Formula; Symmetry; Case; Method; Remark; Result; experiment
Ni4Zn3Sn; I4/mmm, tetragonal; -; r²SCAN; -; "perceptual lightness L* 74; a* 5; b* (CIELAB color) 14; CIELAB chroma 14"; -
CsK2InBr4; I4/mmm, tetragonal; at p = 1 GPa; LDA; -; effective mass of electrons 0.47 m₀; -
CdHg2ZnTeS3; Amm2, orthorhombic; -; r²SCAN; -; "lattice parameter a 4.230 Å; b lattice parameter 8.366 Å; unit-cell parameter c 11.92 Å; calculated density 6.322 g/cm^3; mean NN distance 2.485 Å; shortest S nearest-neighbour distance 2.333 Å"; -
CsCaMnCl6; C2, monoclinic; -; r2SCAN+U+rVV10; -; "principal component of the electric field gradient at the cesium site -6.03 ×10²¹ V/m²; η_Q(Cs) 0.16; abs(C_Q) for Cs 0.500 MHz; highest Cs NQR frequency 0.107 MHz; principal component of the electric field gradient at the calcium site -1.85 ×10²¹ V/m²; η_Q(Ca) 0.68"; -
Ba2Ag4Zn3Sn; P-4m2, tetragonal; 119Sn Mössbauer spectrum; r²SCAN; -; "isomer shift (IS) at the Sn site relative to CaSnO3 or SnO2 2.05 mm/s; QS(Sn) 0.91 mm/s; principal component of the electric field gradient at the tin site -11.0 ×10²¹ V/m²; η_Q(Sn) 0.00"; -
LaMnGe3; P63/mmc, hexagonal; -; r²SCAN; -; "μ_La -0.03 Bohr magnetons; μ_Mn 3.43 Bohr magnetons; μ_Ge -0.06 Bohr magnetons"; -
Sn4As3; R-3m, rhombohedral; -; rVV10; the same as without the splitting, since it is a metal in rVV10; NAC-corrected ω_max at Γ 159 1/cm; -
YZrNi2; Amm2, orthorhombic; -; r²SCAN; -; "calculated density 6.82 g/cm^3; energy relative to competing phases 53 meV atom⁻¹; cohesive energy of the solid 5.14 eV per atom; density of states at the Fermi energy 0.74 per eV per atom"; -
chalcopyrite lithium indium telluride; -; -; GW (G₀W₀@r2SCAN); -; "computed minimum direct band gap 2.74 eV; quasiparticle weight at the valence band maximum 0.77; quasi-particle pole strength at the conduction band bottom 0.79; computed band gap with SOC 2.49 eV; computed minimum direct band gap with spin-orbit coupling 2.49 eV"; band gap = 1.46 eV (chalcopyrite), band gap = 1.5 eV (tetragonal, direct)
Na3Y3HfSe8; R-3m; -; r2SCAN+rVV10 shifted to the HSE06 gap; -; "ordinary index n_o at 589 nm (E ⊥ c) 2.72; index of refraction along c at a wavelength of 589 nm 2.44"; -
RuZn3; I4/mmm, tetragonal; -; r²SCAN; -; "mean Bader effective charge Q_B of Ru -0.59 e; mean Bader effective charge Q_B of Zn 0.20 e"; -
Fm-3m LiF(100) on F-43m GaP(100); -; -; r2SCAN+rVV10; -; "separation work 0.39 J/m^2; shortest distance across the interface 2.19 Å; interfacial dipole -1.46 eV"; -
AlPbTe3; P-31m, trigonal; -; LDA; -; formation energy from the elements -0.12 eV per atom; -
NiAg4; Immm; on the lattice of AuAg4; SevenNet-l3i5 (machine-learned potential); -; "Voigt–Reuss–Hill shear modulus 25.04 GPa; aggregate Young's modulus Y (VRH) 67.87 GPa; Poisson's ratio from the Hill-averaged bulk and shear moduli 0.355; polycrystalline longitudinal sound velocity 3.521 km s⁻¹; polycrystalline transverse sound velocity 1.668 km s⁻¹; elastic-constant Debye temperature T_D 212.9 K"; -
Ag5Cl2F3; C2/m, monoclinic; -; r²SCAN; -; "Ag 4d orbital occupancy per atom 9.9; occupied Ag 4d band center relative to the valence band maximum -1.85 eV; Cl 3p orbital occupancy per atom 5.5; occupied Cl 3p band center relative to the valence band maximum -3.59 eV; F 2p orbital occupancy per atom 5.7; occupied F 2p band center relative to the valence band maximum -3.89 eV"; -
baddeleyite (zirconia); -; nearest-neighbor Ca_Zr–Y_Zr pair; HSE06; the host may rearrange around Ca_Zr–Y_Zr(-1); net spin magnetic moment m_s at defect charge -1 0 Bohr magnetons; -
Hf2N2S; P-3m1; interstitial Hf; r2SCAN with HSE06 band edges; further charges may be stable; "(4+/3+) CTL above the VBM 0.55 eV; (4+/3+) CTL below the CBM 1.22 eV; (3+/2+) CTL above the VBM 0.60 eV; (3+/2+) CTL below the CBM 1.17 eV; (2+/0) CTL above the VBM 1.29 eV; (2+/0) CTL below the CBM 0.47 eV"; -
defect chalcopyrite cadmium indium telluride; I-4, tetragonal; -; vdW-DF3-opt2; -; mean atomic volume 35.2 Å^3/atom; volume = 34.10 Å³/atom (diffraction)
Zr2N; R-3m, rhombohedral; -; PBEsol; -; formation energy from the elements -1.34 eV per atom; -
C32H26CuN8O10; P-1, triclinic; -; r2SCAN+rVV10; -; Cu–N nearest-neighbor distance 2.00 Å; -
Y3RhCu2; P-3m1, trigonal; -; r²SCAN; -; "average Bader volume of Y 15.9 Å^3; average Bader volume of Rh 29.2 Å^3; average Bader volume of Cu 23.0 Å^3"; -
SrMg2Cu2; C2/m, monoclinic; -; r²SCAN; metallic, and in good metals electrons carry most of the heat; "bulk/shear modulus ratio 1.91; speed of longitudinal sound waves 4.25 km s⁻¹; v_t 2.36 km s⁻¹; average sound velocity 2.63 km s⁻¹; Debye temp. 275 K; minimum lattice thermal conductivity κ_min 0.62 W/mK"; -
Zr3SnO8; P-1, triclinic; wavelength: 193, thickness: 1000, diameter: 30, bias: 2, gap: HSE06, bands: semilocal; a photodiode's simulation (drift-diffusion, with HSE06's gap and AMSET on r2SCAN's bands); -; "photodetector bandwidth 5.60 GHz; QE (λ = 193 nm) 100 %; bandwidth-efficiency product 5.60 GHz; photocurrent density at saturation 1315.4 A/cm²"; -
ZnTeO4; P2/c, monoclinic; absolute temperature 300 K; r²SCAN; -; "median mean free path of heat-carrying phonons 28 nm; median group velocity v_g of the heat carriers 3.0 km s⁻¹; median phonon lifetime (heat-carrying modes) 8.8 ps"; -
Sn(IO3)4 (tin(IV) iodate); P-1, triclinic; -; r2SCAN+rVV10; -; constant-volume specific heat (Cv, 298 K) 0.397 J g⁻¹ K⁻¹; -
Ra2CrF6; Cmce, orthorhombic; -; r2SCAN+SOC; -; orbital moment per Cr atom (M ∥ c) -0.027 Bohr magnetons; -
TiWN2; P63/mmc, hexagonal; -; r²SCAN; -; mean atomic volume 9.8 Å^3/atom; -
SiSn; P-6m2, hexagonal; at p = 3 GPa; r²SCAN; -; "lowest zone-centre optic mode frequency (negative when imaginary) 45.82 1/cm; isotropic average of the lattice thermal conductivity tensor at 300 K 63.38 W/mK; κ_lat ⊥ c at 300 K 70.93 W/mK; c-axis phonon thermal conductivity κ_ph at T = 300 K 48.30 W/mK; direction-averaged lattice contribution to the thermal conductivity at 300 K with every element isotopically pure 74.51 W/mK"; -
SrTiPt2Sn; I-4m2, tetragonal; -; PET-MAD-S 1.6 (machine-learned potential); -; "Voigt–Reuss–Hill shear modulus 32.51 GPa; aggregate Young's modulus Y (VRH) 88.07 GPa; C11 134.6 GPa; C12 75.19 GPa; C13 85.08 GPa; C33 152.3 GPa"; -
Rb3SbS3; P213, cubic; absolute temperature 300 K; r2SCAN+rVV10; -; "third-order anharmonic force in classically sampled thermal configurations as a percent of the harmonic force 25; percentage of the inverse lifetime of heat-carrying phonons due to four-phonon collisions 16; percentage of lattice thermal conductivity from wave-like tunnelling 31"; -
Ba4Ag3Ga; Pmm2; (001) surface, ending in Ba over Ag; r²SCAN; -; E_vac − E_F 2.20 eV; -
Sc5PdCu4; P4/mmm, tetragonal; -; r²SCAN; -; "absorption cross section per particle volume (C_abs/V) for a small sphere immersed in water, 400 to 700 nm 28 μm²/μm³; absorption cross section per particle volume (C_abs/V) for a small sphere immersed in water, 700 to 1350 nm 8.0 μm²/μm³"; -